DFT results

1. Ba2S3 in No. 109, electron carriers: HSE06 + SOC Seebeck coefficient S at T = 300 K and doping concentration 1e+18 cm⁻³ -672 uV/K, Seebeck coefficient S at T = 300 K and doping concentration 1e+19 cm⁻³ -474 uV/K, Seebeck coefficient S at T = 300 K and doping concentration 1e+20 cm⁻³ -280 uV/K, Seebeck coefficient S at T = 300 K and doping concentration 1e+21 cm⁻³ -102 uV/K
2. Ti3Sn in Pm-3m, +0.8% biaxial strain in the (001) plane: HSE12s mean atomic volume 17.9 Å3/atom
3. PtTe2 in No. 63: HSE06 hybrid DFT calculated energy gap including spin-orbit interaction 0.00 eV; vs experiment: PtTe2 (1T monolayer, P-3m1): band gap 0.51 eV (monolayer, film, scanning tunneling spectroscopy)
4. Zn2GeAs3 in No. 9: r2SCAN meta-GGA V_zz(Ge) -2.27 ×10²¹ V/m², asymmetry parameter of the electric field gradient at Ge 0.98, absolute value of eQV_zz/h at the germanium nucleus 10.7 MHz, frequency of the uppermost Ge NQR line 1.64 MHz
5. V6RhAs in No. 200: r2SCAN meta-GGA density of states at the Fermi level 1.27 per eV per atom
6. VPtSe3Te in No. 8: rev-vdW-DF2 magnetic moment 0.14 μ_B/atom
7. Mg4Rh3Au in R-3m: r2SCAN meta-GGA shear elastic modulus 61.3 GPa, Young's modulus of elasticity 158 GPa, negative ratio of transverse to axial strain 0.28, volumetric mass density 8.24 g/cm³, bulk modulus (K) 122 GPa, universal elastic anisotropy (A_U) 0.38
8. omega-phase Zr: r2SCAN meta-GGA density of states at the Fermi level 0.87 per eV per atom
9. SiO2/Si0.75Ge0.25(001) heterojunction with an interfacial Cu interstitial, 0.83×10¹⁴ per cm²: r2SCAN meta-GGA (remark: a nearly equal site gives another shift; an idealized interface; this method failed its lab check) E_seg (relative to bulk Si0.75Ge0.25) 0.08 eV
10. AgInS2 in No. 166, element: Ag: r2SCAN, harmonic 1D u_rms(Ag) at 298 K (r2SCAN) 0.148 Å
11. BaAuIn2Al in I4mm: r2SCAN meta-GGA V_zz(Ba) 7.10 ×10²¹ V/m², asymmetry parameter of the electric field gradient at Ba 0.00, absolute value of eQV_zz/h at the barium nucleus 40.5 MHz, frequency of the uppermost Ba NQR line 20.3 MHz, V_zz(In) -8.85 ×10²¹ V/m², asymmetry parameter of the electric field gradient at In 0.22
12. Mo0.5W0.5S2 on ZrS2: r2SCAN+rVV10 with HSE06 band edges (remark: this method failed a lab check: barrier for holes) barrier height for holes going from ZrS2 to Mo0.5W0.5S2 -0.890 eV
13. Cs2ReClF6 in No. 12: r2SCAN meta-GGA energy above hull (E_hull) 44 meV atom⁻¹, atomization energy per atom 4.10 eV per atom, volumetric mass density 4.49 g/cm³, formation energy with SOC -2.548 eV per atom
14. La2Zn2In in Cmmm: r2SCAN meta-GGA J_s 0.063 T, degree of spin polarisation at the Fermi energy 1 %
15. CuSc5Se4 in I4/m: r2SCAN meta-GGA bulk modulus 81 GPa
16. Ni5CuGe3 in No. 193, (10-10) surface plane, slab: large: RPBE hydrogen adsorption energy calculated with the RPBE functional -0.30 eV, sulfur adsorption energy calculated with the RPBE functional -0.91 eV, ΔE_H* − ΔE_S* (RPBE) 0.61 eV
17. Ni2PtSi4 in No. 166: r2SCAN meta-GGA spectral width of the hyperbolic regime 0.00 eV, interband ε_2 averaged over 800–2500 nm 16
18. ordered Cd0.75Hg0.25O in No. 221: GGA-PBEsol (remark: without LO-TO splitting) maximum zone-center phonon frequency (no LO-TO splitting) 362 cm⁻¹
19. TaPd2Se4 in Pbam: r2SCAN+rVV10 magnetic moment 0.00 μ_B/atom
20. triclinic HfZrO4(110) [baddeleyite (110)] deposited on monoclinic ZrO2(110): r2SCAN+rVV10 separation work 3.47 J/m2, shortest nearest-neighbor distance across the interface 2.05 Å, interface dipole 0.05 eV
21. C34H44 in No. 2: r2SCAN+rVV10 45 component of the elastic stiffness tensor in Voigt notation 1.8 GPa, 46 component of the elastic stiffness tensor in Voigt notation 1.3 GPa, 56 component of the elastic stiffness tensor in Voigt notation 1.5 GPa
22. TlAgMg2F6 in No. 225: r2SCAN meta-GGA electron DOS effective mass 0.85 mₑ, N_C (300 K) 2e+19 cm⁻³, energy difference between the first and second conduction bands 4.88 eV, hole effective mass m_h* 1.5 mₑ, hole DOS mass m_dh 8.6 mₑ, valence-band effective DOS at 300 K 6.3e+20 cm⁻³
23. C8H12N2NiO4S2 in No. 4: r2SCAN+rVV10 hole effective mass at 8 degrees from the direction perpendicular to the ab plane 3.3 mₑ, m*_h,b 3.8 mₑ, hole eff. mass (8° from a) 14 mₑ
24. Li4TlF7 in No. 216: r2SCAN meta-GGA Li RMS displacement per axis at 0 K 0.082 Å, Tl RMS displacement per axis at 0 K 0.035 Å, F RMS displacement per axis at 0 K 0.070 Å
25. PaMn2Si2C in No. 123: r2SCAN meta-GGA magnetic moment 0.00 μ_B/atom
26. Al4GeHfO10 in Amm2, at 2.5 GPa: GGA-PBEsol lowest zone-center optical phonon frequency (negative if imaginary) 122.4 cm⁻¹
27. AgGaTeS in Cc, temperature: 900, bands: hse06, carriers: electrons, doping: 19: r2SCAN's bands fitted to HSE06's (with spin-orbit coupling) HSE06+SOC band gap of the bands used 1.53 eV
28. ZrTeS in C2/m: r2SCAN+rVV10 Im ε_inter at ħω = 3 eV 5.2, Im ε_inter at ħω = 5 eV 11
29. CeNiSn in No. 194: r2SCAN meta-GGA highest spin moment in any atom-centred sphere 0.89 μB, altermagnetic stabilisation energy, min E_other − min E_AM -7.9 meV per magnetic atom
30. C10H6Br2Cl4CuN2 in C2/c: r2SCAN+rVV10 average Bader charge of Cu 1.03 e, average Bader charge of C 0.24 e, average Bader charge of N -1.30 e, average Bader charge of H 0.14 e, average Bader charge of Br -0.02 e, average Bader charge of Cl -0.40 e
31. BaMn2(P2O7)2 in No. 2, at 600 K: r2SCAN+U cubic-to-harmonic force ratio in percent at classical thermal displacements 18, percent 4-phonon contribution to τ⁻¹ of heat-carrying phonons 13, percentage of κ_lat carried by phonon coherences 26
32. Li2PbNpBr8 in No. 2: r2SCAN+U magnetic moment 0.25 μ_B/atom